Hf3TiP4 (space group P3m1) / TM / volume 17.0 Å³/atom
Fe₃Si (triiron silicide) (space group No. 123) / r2SCAN + SOC / magnetic anisotropy constant 0.34 MJ/m³ / magnetic anisotropy energy 0.033 meV per magnetic atom / magnetic anisotropy field 0.48 T / magnetic hardness parameter 0.36 / bound on the energy product 506 kJ/m³ / spin magnetisation 1.81 T [measured: Fe3Si (D0_3 (AlFe3 type), Fm-3m): magnetic anisotropy constant = 0.0108 MJ/m³ (0 K); Fe3Si (Fm-3m): saturation magnetisation = 1.24 T]
NiNCl₂ (space group No. 12) / HSE06 hybrid DFT / sizes of the largest moments within atomic spheres (Ni) 1.68 μB / sizes of the largest moments within atomic spheres (Cl) 0.14 μB
IrBe₅ (space group No. 216) / r2SCAN meta-GGA / unscreened plasma energy of free electrons 5.99 eV / lowest plasmon 1.94 eV / width of clear window above plasmon 0.00 eV / sunlight absorbed by an opaque piece 44 % / daylight through a 10 nm film 59 % / mean interband ε2 from 800 to 2500 nm 17
Y₈Si₅As (space group No. 82) / r2SCAN meta-GGA / interband ε2 (3 eV) 9.9 / interband ε2 (5 eV) 7.9
Rb₂Zn(H₂P₂O₇)₂·2H₂O (space group No. 2) / r2SCAN meta-GGA / electron density of states mass 0.51 m_e / effective density of conduction states at 300 K 9e+18 per cm³ / distance to the next conduction band 2.18 eV / hole mass 13 m_e / hole density of states mass 9.5 m_e / effective density of valence states at 300 K 7.4e+20 per cm³
GeN (space group No. 2) / r2SCAN meta-GGA / density 5.23 g/cm³ / energy above competing phases 78 meV/atom / cohesive energy 4.40 eV/atom
Cr₆GaAs (space group No. 148) / r2SCAN meta-GGA / formation energy 0.03 eV/atom
ZnSb₂ (space group No. 98) / HSE06 hybrid DFT / computed band gap 0.00 eV
La₄Ru₄AlGa (space group No. 5), (100) biaxial strain, ε = +1.2% / HSE06 hybrid DFT / computed band gap 0.00 eV
KLaSiS₄ (space group No. 4) / r2SCAN and r2SCAN+rVV10 / refractive indices for light polarised (at θ = 3° from z and φ = 0° from x) 1.940 / refractive indices for light polarised (along b) 2.148 / refractive indices for light polarised (at θ = 87° from z and φ = 180° from x) 2.190
LuCo2Ge2 (space group I4/mmm), +3% uniaxial strain along [001] / DFT (PBEsol) / computed band gap 0.00 eV
Ta₂NbFe₉ (space group No. 166) / r2SCAN meta-GGA / magnetic moment 1.47 μB/atom
D019 Fe₃Ge, (0001) biaxial strain, ε = -1.2% / MS2 / density of states within about 0.2 eV of the Fermi level 0.473 states/eV per atom / spin polarisation near the Fermi level -17.48 % / largest spin moment on one atom 2.225 μB / energy relative to the unstrained cell 4.213 meV/atom / mean in-plane stress, positive in tension -5.652 GPa [measured: unstrained Fe3Ge (hexagonal kagome, Mn3Sn type, P63/mmc): ordered moment = 2 μB (for Fe)]
ScPt₅Zn₄ (space group No. 123) / r2SCAN meta-GGA / absorption of a small sphere in water (400 to 700 nm) 19 μm²/μm³ / absorption of a small sphere in water (700 to 1350 nm) 4.4 μm²/μm³
rhodium (111) (Fm3̄m) on alumina (0001) (R3̄c), lattice match 3 / r2SCAN+rVV10 / shortest distance across 2.44 Å / interface dipole 0.336 eV
AsS2 (space group C2/m) / optB86b-vdW / barrier to sliding 1.60 meV/Å² / barrier to sliding, at the harder gap if there are two 1.60 meV/Å²
CuAuAl₂Se₄ (space group No. 121) / r2SCAN meta-GGA / mean on site force constant (Cu) 63 N/m / mean on site force constant (Au) 40 N/m / mean on site force constant (Al) 153 N/m / mean on site force constant (Se) 142 N/m
FeAuO₃ (space group No. 12) / r2SCAN+U / distance to the next valence band of its spin 0.36 eV
ScTaP₂ (space group No. 123), fixed ScZrP₂ cell / DFT (PBEsol) / density of states within about 0.2 eV of the Fermi level 0.532 states/eV per atom / mean Fermi velocity 6.402 10⁵ m/s
C₆H₆ClCuNO₃ (space group No. 2) / HSE06 hybrid DFT / computed band gap 3.27 eV
CuAu-ordered CuInS2 (space group P-4m2) / revPBE0 / computed smallest direct gap 1.863 eV [measured: CuInS2 (chalcopyrite, I-42d): band gap = 1.53 eV (single crystal, 300 K, spectroscopic ellipsometry)]
VCrB₃ (space group No. 63) / r2SCAN meta-GGA / states at the Fermi level 0.40 per eV per atom
Ca₃Ga₂O₆ (space group No. 14), (102̄) surface plane / r2SCAN meta-GGA (remark: perhaps lowered by a distortion) / surface energy 0.88 J/m2
WMoSi₃C₅ (space group No. 160), (0001) biaxial strain, ε = -3% / r2SCAN meta-GGA / volume 10.9 Å³/atom
SrCa3Sn4O12 (space group Pm) / r2SCAN with the gap of HSE06, with independent particles / highest principal long-wave refractive index 1.92 / energy of the single oscillator that stands for its dispersion 9.7 eV
C₂₁H₁₆ClNO (space group No. 2) / r2SCAN+rVV10 / nearest neighbours (H–N) 1.03 Å / nearest neighbours (C–H) 1.08 Å / nearest neighbours (C–O) 1.25 Å / nearest neighbours (C–N) 1.35 Å / nearest neighbours (C–C) 1.38 Å / nearest neighbours (C–Cl) 1.73 Å
MgCd₂Hg₂Se₅ (space group No. 44), fixed MgCd₂Hg₂S₅ cell / HSE06 hybrid DFT / computed smallest direct gap 1.286 eV
K₃Na₃Nb₈O₁₅(PO₄)₅ (space group No. 155) / r2SCAN meta-GGA / field gradient Vzz (K) -1.32 ×10²¹ V/m² / field gradient's asymmetry (K) 0.45 / quadrupole coupling size (K) 1.93 MHz / highest NQR line (K) 0.995 MHz / field gradient Vzz (Na) -1.24 ×10²¹ V/m² / field gradient's asymmetry (Na) 0.57
MgHg₂S₃ (space group No. 36), interstitial hydrogen atom / HSE06 hybrid DFT / transition level above valence band (+1/0) 1.74 eV / transition level below conduction band (+1/0) 0.01 eV
Mg₆Ga₅Bi (space group No. 65) / r2SCAN meta-GGA / interband ε2 (3 eV) 16 / interband ε2 (5 eV) 2.5
amorphous Ge₀.₂₉Sb₀.₄Te₀.₃₁ / r2SCAN+rVV10 (remark: a learned potential made the glass) / density 5.844 g/cm³ / Young's modulus 32.111 GPa / mean coordination 3.130 / mean bond length 2.761 Å / formation energy 0.093 eV/atom